DFT results

crystal; space group; method; result; observed
monoclinic Ag4Br5F2; C2/m; r²SCAN+rVV10; "energy above hull 8 meV/atom; cohesive energy 2.60 eV/atom; states at Fermi level 0.45 per eV per atom; unenhanced Sommerfeld coefficient 11.6 mJ/(mol K²); density 5.68 g/cm³"; -
SrNi3Zn6; R3m; DFT (r2SCAN); "energy above hull 112 meV/atom; cohesive energy 2.61 eV/atom; states at Fermi level 0.33 per eV per atom; unenhanced Sommerfeld coefficient 7.9 mJ/(mol K²); density 7.13 g/cm³"; -
tetragonal Sc2Ni3PtSi4; P-4m2; DFT (r2SCAN); "energy above hull 5 meV/atom; cohesive energy 5.51 eV/atom; states at Fermi level 0.37 per eV per atom; unenhanced Sommerfeld coefficient 8.8 mJ/(mol K²); density 6.72 g/cm³; formation energy with spin-orbit coupling -0.872 eV/atom"; -
orthorhombic BaSn5; Immm; DFT (r2SCAN); "energy above hull 61 meV/atom; cohesive energy 3.34 eV/atom; states at Fermi level 0.41 per eV per atom; unenhanced Sommerfeld coefficient 5.76 mJ/(mol K²); density 6.53 g/cm³; formation energy with spin-orbit coupling -0.288 eV/atom"; BaSn5 (P6/mmm): Sommerfeld coefficient 10.8 mJ/(mol K²) (roughly, down to 0.4 K, by relaxation calorimetry, on a single crystal)
rhombohedral PdPt3In4; R3; DFT (r2SCAN); "energy above hull 67 meV/atom; cohesive energy 4.39 eV/atom; states at Fermi level 0.28 per eV per atom; unenhanced Sommerfeld coefficient 5.20 mJ/(mol K²); density 13.32 g/cm³; formation energy with spin-orbit coupling -0.517 eV/atom"; -
rhombohedral ordered Hf0.75Zr0.25Mn2; R3m; DFT (r2SCAN); "energy above hull 37 meV/atom; cohesive energy 4.37 eV/atom; states at Fermi level 0.61 per eV per atom; unenhanced Sommerfeld coefficient 4.32 mJ/(mol K²); density 9.26 g/cm³; formation energy with spin-orbit coupling -0.152 eV/atom"; -
orthorhombic LaTiO3; Pnma; DFT (r2SCAN); "energy above hull 0.0 meV/atom; cohesive energy 6.95 eV/atom; states at Fermi level 0.09 per eV per atom; unenhanced Sommerfeld coefficient 1.10 mJ/(mol K²); density 6.27 g/cm³"; -
tetragonal CuMnS2; P-4m2; DFT (r2SCAN); "energy above hull 15 meV/atom; cohesive energy 3.95 eV/atom; states at Fermi level 0.42 per eV per atom; unenhanced Sommerfeld coefficient 4.00 mJ/(mol K²); density 4.00 g/cm³"; -
triclinic NaCu2CoF6; P1; r²SCAN+U; "energy above hull 85 meV/atom; states at Fermi level 0.27 per eV per atom; unenhanced Sommerfeld coefficient 6.3 mJ/(mol K²); density 4.43 g/cm³"; -
tetragonal Ba10Bi4O3; I4/mmm; r²SCAN+rVV10; "energy above hull 20 meV/atom; cohesive energy 4.15 eV/atom; states at Fermi level 0.44 per eV per atom; unenhanced Sommerfeld coefficient 17.7 mJ/(mol K²); density 6.52 g/cm³; formation energy with spin-orbit coupling -1.724 eV/atom"; -
tetragonal Sr2RhO4; I4/mmm; DFT (r2SCAN); "energy above hull 12 meV/atom; cohesive energy 5.12 eV/atom; states at Fermi level 0.30 per eV per atom; unenhanced Sommerfeld coefficient 4.90 mJ/(mol K²); density 5.94 g/cm³"; Sr2RhO4 (I41/acd): Sommerfeld coefficient 17.71 mJ/(mol K²) (from 1.5 to 7 K, from the heat capacity, on a single crystal)
tetragonal SrPtZn; P4/nmm; DFT (r2SCAN); "energy above hull 26 meV/atom; cohesive energy 3.74 eV/atom; states at Fermi level 0.23 per eV per atom; unenhanced Sommerfeld coefficient 1.65 mJ/(mol K²); density 8.44 g/cm³; formation energy with spin-orbit coupling -0.720 eV/atom"; -
LaPt4Zn2Al; R-3m; DFT (r2SCAN); "energy above hull 72 meV/atom; cohesive energy 5.05 eV/atom; states at Fermi level 0.39 per eV per atom; unenhanced Sommerfeld coefficient 7.36 mJ/(mol K²); density 12.78 g/cm³; formation energy with spin-orbit coupling -0.868 eV/atom"; -
trigonal IrCu3Al6; P3m1; DFT (r2SCAN); "energy above hull 0.0 meV/atom; cohesive energy 4.48 eV/atom; states at Fermi level 0.16 per eV per atom; unenhanced Sommerfeld coefficient 3.7 mJ/(mol K²); density 6.06 g/cm³; formation energy with spin-orbit coupling -0.440 eV/atom"; -
cubic Cu6InO8Cl; Fm-3m; DFT (r2SCAN); "energy above hull 0.0 meV/atom; cohesive energy 4.08 eV/atom; states at Fermi level 0.14 per eV per atom; unenhanced Sommerfeld coefficient 5.1 mJ/(mol K²); density 5.81 g/cm³"; -
orthorhombic NdNiSi2; Cmcm; DFT (r2SCAN); "energy above hull 0.0 meV/atom; states at Fermi level 0.40 per eV per atom; unenhanced Sommerfeld coefficient 3.80 mJ/(mol K²); density 6.26 g/cm³"; -
orthorhombic YIrC2; Amm2; DFT (r2SCAN); "energy above hull 96 meV/atom; cohesive energy 7.00 eV/atom; states at Fermi level 0.23 per eV per atom; unenhanced Sommerfeld coefficient 2.12 mJ/(mol K²); density 9.34 g/cm³; formation energy with spin-orbit coupling -0.380 eV/atom"; -
Ba2Rh2Ga; R-3m; r²SCAN+rVV10; "energy above hull 16 meV/atom; cohesive energy 4.28 eV/atom; states at Fermi level 0.33 per eV per atom; unenhanced Sommerfeld coefficient 3.90 mJ/(mol K²); density 5.88 g/cm³"; -
monoclinic La6Au2NS; P21/c; r²SCAN+rVV10; "energy above hull 36 meV/atom; cohesive energy 5.25 eV/atom; states at Fermi level 0.78 per eV per atom; unenhanced Sommerfeld coefficient 18.4 mJ/(mol K²); density 7.63 g/cm³; formation energy with spin-orbit coupling -1.177 eV/atom"; -
Te; Pnnm; r²SCAN+rVV10; "energy above hull 107 meV/atom; cohesive energy 2.40 eV/atom; states at Fermi level 0.48 per eV per atom; unenhanced Sommerfeld coefficient 1.12 mJ/(mol K²); density 6.40 g/cm³; formation energy with spin-orbit coupling 0.098 eV/atom"; "Te (P3121): cohesive energy 196.73 kJ/mol (atomisation enthalpy at 298 K); Te (amorphous): formation enthalpy 2.7 kcal/mol (298 K, amorphous precipitate); Te (rhombic (as listed), metallic): density 6.25 g/cm³"
Zr5MnFe4; P4/mmm; DFT (r2SCAN); "energy above hull 121 meV/atom; cohesive energy 5.06 eV/atom; states at Fermi level 0.62 per eV per atom; unenhanced Sommerfeld coefficient 14.6 mJ/(mol K²); density 7.27 g/cm³"; -
monoclinic PdAsSe3; P21/m; r²SCAN+rVV10; "energy above hull 70 meV/atom; cohesive energy 3.31 eV/atom; states at Fermi level 0.75 per eV per atom; unenhanced Sommerfeld coefficient 8.80 mJ/(mol K²); density 6.46 g/cm³"; -
tetragonal SrPdN; P42/mmc; DFT (r2SCAN); "energy above hull 62 meV/atom; cohesive energy 4.16 eV/atom; states at Fermi level 0.40 per eV per atom; unenhanced Sommerfeld coefficient 2.82 mJ/(mol K²); density 6.15 g/cm³"; -
tetragonal ordered Rh2ZnIn0.5Ga0.5; P4/mmm; DFT (r2SCAN); "energy above hull 6 meV/atom; cohesive energy 4.33 eV/atom; states at Fermi level 0.29 per eV per atom; unenhanced Sommerfeld coefficient 2.76 mJ/(mol K²); density 10.68 g/cm³"; -
tetragonal Zr2TaPd; P4/mmm; DFT (r2SCAN); "energy above hull 63 meV/atom; cohesive energy 6.17 eV/atom; states at Fermi level 0.79 per eV per atom; unenhanced Sommerfeld coefficient 7.48 mJ/(mol K²); density 10.07 g/cm³; formation energy with spin-orbit coupling -0.307 eV/atom"; -
triclinic Fe4Ge; P-1; DFT (r2SCAN); "energy above hull 5 meV/atom; cohesive energy 4.57 eV/atom; states at Fermi level 0.39 per eV per atom; unenhanced Sommerfeld coefficient 4.60 mJ/(mol K²); density 8.11 g/cm³"; -
orthorhombic Pd3Be; Cmcm; DFT (r2SCAN); "energy above hull 5 meV/atom; cohesive energy 4.41 eV/atom; states at Fermi level 0.30 per eV per atom; unenhanced Sommerfeld coefficient 2.88 mJ/(mol K²); density 10.43 g/cm³"; -
orthorhombic Y2NiIrIn4; Amm2; DFT (r2SCAN); "energy above hull 8 meV/atom; cohesive energy 4.30 eV/atom; states at Fermi level 0.55 per eV per atom; unenhanced Sommerfeld coefficient 10.40 mJ/(mol K²); density 8.69 g/cm³; formation energy with spin-orbit coupling -0.602 eV/atom"; -
tetragonal HfTiZnGa; I-4m2; DFT (r2SCAN); "energy above hull 96 meV/atom; cohesive energy 4.21 eV/atom; states at Fermi level 0.59 per eV per atom; unenhanced Sommerfeld coefficient 5.52 mJ/(mol K²); density 9.00 g/cm³; formation energy with spin-orbit coupling -0.367 eV/atom"; -
BaPdCuGe2; I-4m2; DFT (r2SCAN); "energy above hull 51 meV/atom; cohesive energy 4.06 eV/atom; states at Fermi level 0.56 per eV per atom; unenhanced Sommerfeld coefficient 6.65 mJ/(mol K²); density 7.06 g/cm³"; -
CaRuIrC2; I-4m2; DFT (r2SCAN); "energy above hull 369 meV/atom; cohesive energy 6.01 eV/atom; states at Fermi level 0.38 per eV per atom; unenhanced Sommerfeld coefficient 4.50 mJ/(mol K²); density 8.33 g/cm³; formation energy with spin-orbit coupling 0.144 eV/atom"; -
cubic Cr3Al; Pm-3n; DFT (r2SCAN); "energy above hull 141 meV/atom; cohesive energy 3.51 eV/atom; states at Fermi level 0.37 per eV per atom; unenhanced Sommerfeld coefficient 3.44 mJ/(mol K²); density 5.23 g/cm³"; -